{"compound": "AlCu2Ag", "space_group": "Pmmn", "method": "PET-OMat-S (machine-learned potential)", "volume [Å³ per atom]": 14}
{"compound": "CaRuNi3O8", "space_group": "R-3m", "method": "r2SCAN", "volume [Å³ per atom]": 12}
{"compound": "V5C2", "space_group": "C2/c", "method": "PBEsol", "volume [Å³ per atom]": 10}
{"compound": "Ga4NAs3", "space_group": "Cm", "method": "vdW-DF-C09", "volume [Å³ per atom]": 20}
{"compound": "Ag4NiPa", "space_group": "P4/nmm", "method": "r2SCAN", "volume [Å³ per atom]": 18}
{"compound": "La6SiSe3S2", "space_group": "C2/m", "method": "r2SCAN+rVV10", "volume [Å³ per atom]": 28}
{"compound": "W2Ta5Ti", "space_group": "I4/mmm", "method": "r2SCAN", "volume [Å³ per atom]": 17}
{"compound": "Al4InP5", "space_group": "R3m", "method": "PET-OMAD-S (machine-learned potential)", "volume [Å³ per atom]": 21}
{"compound": "Al4Si3O12", "space_group": "Pnma", "method": "HSE06", "volume [Å³ per atom]": 11}
{"compound": "Ga3NAs2", "space_group": "P3m1", "method": "PET-OMat-S (machine-learned potential)", "volume [Å³ per atom]": 20}
{"compound": "YRuP", "space_group": "Pnma", "method": "r2SCAN", "volume [Å³ per atom]": 17}
{"compound": "sodium tellurate", "space_group": "Pbcn", "method": "r2SCAN+rVV10", "volume [Å³ per atom]": 13, "observed": "volume = 13.22 Å³/atom (diffraction)"}